Computed values

Within PET-OMAD-S (machine-learned potential), Al7N2P3As2 (space group R3m) is found to have a volume of 18.0 Å³ per atom. Within r²SCAN+U+rVV10, K2VO(SeO4)2 (space group Cc) is found to have a volume of 15.1 Å³ per atom. Within HSE06, SrPtSn2Ge (space group I4mm) is found to have a volume of 24.1 Å³ per atom. Within PBEsol, V2CrC2 (space group Cmc21) is found to have a volume of 9.3 Å³ per atom. Within LDA, Ti2Se (space group P63/mmc) is found to have a volume of 16.6 Å³ per atom. Measurements on Ti2Se (Pnnm) find a volume of 16.46 Å³/atom (diffraction). Nb3SeS3 (space group P63/m) was studied in r2SCAN, where its volume equals 20.6 Å³ per atom. Within PET-OMat-S+D3(BJ) (machine-learned potential), LiCd2GaTe4 (space group I-42m) (pressurized to 6 GPa) is found to have a volume of 28.0 Å³ per atom. Within r2SCAN, LaCo6Ga12 (space group R-3m) is found to have a volume of 15.1 Å³ per atom.